DFT results

CrB2O4 (C2/c) by r2SCAN+U → slope of E_g versus pressure -13.5 meV/GPa, computed hydrostatic deformation potential of the gap (dE_g/dlnV) 2.11 eV, computed derivative of the smallest direct gap with respect to ln V 1.95 eV, d ln μ/d ln V of the magnetic moment μ 0.19, incompressibility K 156 GPa
half-Heusler LiCaP by r2SCAN+D3(BJ) → effective mass of electrons 0.62 m_0
Co3Ge4 (C2/m) by r2SCAN → elastic stiffness constant C44 83.1 GPa, elastic stiffness constant C55 69.5 GPa, elastic stiffness constant C66 71.5 GPa, elastic stiffness constant C15 -28.9 GPa, elastic stiffness constant C25 20.6 GPa, elastic stiffness constant C35 -13.0 GPa
ZrTaN3 (Ibca) by QSGW with the vertex → vertex-corrected QSGW band gap 2.38 eV, smallest direct gap in vertex-corrected quasiparticle self-consistent GW 2.38 eV
B3 magnesium telluride by HSE06+D3 → V/N 32.1 Å³ per atom; vs experiment: MgTe (P63mc): volume 33.00 Å³/atom (diffraction)
AlTi2Se4 (P21/m) by r2SCAN+rVV10 → sliding barrier ΔE_slide 1.28 meV Å⁻², interlayer sliding barrier (at the harder gap if there are two) 1.28 meV Å⁻²
La2RhIrSn4 (Amm2) by r2SCAN → EFG tensor eigenvalue V_zz for Rh -1.51 ×10²¹ V/m², electric field gradient asymmetry η at the rhodium nucleus 0.31
scheelite YLF by r2SCAN → square root of the c-axis mean-square displacement (MSD) of Li at 298 K 0.127 Å, Li RMS displacement ⊥ c at 298 K 0.105 Å, square root of the c-axis mean-square displacement (MSD) of Y at 298 K 0.069 Å, Y RMS displacement ⊥ c at 298 K 0.080 Å, square root of the c-axis mean-square displacement (MSD) of F at 298 K 0.103 Å, F RMS displacement ⊥ c at 298 K 0.107 Å